compound & symmetry & case & theory & remark & result & experiment \\
\hline
MgZn$_{4}$SSe$_{4}$ & No. 119 & - & PBEsol & - & minimum optical phonon frequency ω$_{min}$ at the Γ point (imaginary modes negative) 46.36 cm^-1; mean electronic dielectric constant ε$_{∞}$ 6.545; static refractive index n(0) averaged over directions 2.558 & - \\
MgMoO$_{4}$ (magnesium molybdate) & No. 141 & - & r²SCAN & - & cell volume per atom 12.5 Å³/atom & MgMoO4 (C2/m): volume = 13.23 Å³/atom (293 K, diffraction) \\
Ba$_{3}$Bi$_{2}$O$_{7}$(103) slab & No. 139 & top layer a half-occupied layer of O, then Ba & r²SCAN & - & directionally averaged tensile surface stress 0.7 N/m & - \\
Zr3BN & R-3 & - & SevenNet-l3i5 (machine-learned potential) & without LO-TO splitting & highest-frequency Γ mode without LO–TO splitting 523 cm^-1 & - \\
CaRhGa & Pnma & - & r²SCAN & - & occupation n_4d per Rh atom 8.6; Rh 4d-band center vs. E$_{F}$ (occupied states) -2.27 eV; occupation n_4s per Ga atom 1.4; Ga 4s-band center vs. E$_{F}$ (occupied states) -6.61 eV; occupation n_4p per Ga atom 2.4; Ga 4p-band center vs. E$_{F}$ (occupied states) -2.62 eV & - \\
Sr$_{2}$Cu$_{2}$ZnO$_{2}$S$_{2}$(103) slab & No. 139 & top layer a half-occupied layer of ZnO, then Sr, from the bulk band edges & r²SCAN & - & E$_{vac}$ − E$_{CBM}$ 1.98 eV & - \\
NbAlB4 & Immm & - & r²SCAN & - & absorption cross section per particle volume (C$_{abs}$/V) for a small sphere immersed in water, 400 to 700 nm 15 μm²/μm³; absorption cross section per particle volume (C$_{abs}$/V) for a small sphere immersed in water, 700 to 1350 nm 6.2 μm²/μm³ & - \\
GeSiC$_{3}$ & No. 160 & - & r2SCAN+rVV10 & - & electronic density of states near the Fermi level (within about 0.2 eV) 0.118 states/eV per atom & - \\
Ni on InAlP2(001) & - & - & r2SCAN with HSE06 band edges & this method failed a lab check: a barrier's change between two contacts on one III–V crystal; this method failed a lab check: a barrier's change between two nitrides or other such compounds on Si or Ge & Φ$_{Bn}$ 1.07 eV; Φ$_{Bp}$ 1.16 eV & - \\
Li$_{2}$PaPuO$_{6}$ & No. 148 & - & r2SCAN shifted to the HSE06 gap & - & direct absorption onset at α = 1 μm⁻¹ 2.99 eV; theoretical absorption onset energy minus bandgap 0.10 eV; direct absorption onset at α = 10 μm⁻¹ 4.49 eV; α at 589 nm (direct transitions only) 0.00 per μm; ideal PCE at 0.5 μm absorber thickness (direct transitions only) 3.1 % & - \\
BaSr$_{2}$Hf$_{2}$O$_{7}$ & No. 139 & - & r²SCAN & - & elastic shear modulus 86.7 GPa; Young's modulus of elasticity 217 GPa; ν 0.25; theoretical density 7.21 g/cm³; bulk modulus 145 GPa; universal anisotropic index 0.17 & - \\
CaCu2Si & R3m & - & r²SCAN & - & formation energy -0.29 eV/atom & - \\
Sr$_{2}$Pd$_{3}$O$_{8}$ & No. 166 & - & r²SCAN & - & average Bader volume of Sr 17.7 Å^3; average Bader volume of Pd 11.8 Å^3; average Bader volume of O 13.9 Å^3 & - \\
SrGa2GeO6 & C2/c & - & r²SCAN & - & formation energy -2.23 eV/atom & - \\
Sc$_{1.25}$Lu$_{0.75}$O$_{3}$ & No. 206 & random-alloy phase & HSE06 & - & theoretical band gap including spin-orbit coupling 5.63 eV & - \\
Mg$_{7}$Mn$_{5}$O$_{12}$ & No. 156 & - & HSE06 & - & largest magnitude of the magnetisation integrated over one Mn-centred atomic sphere 4.26 μ_B & - \\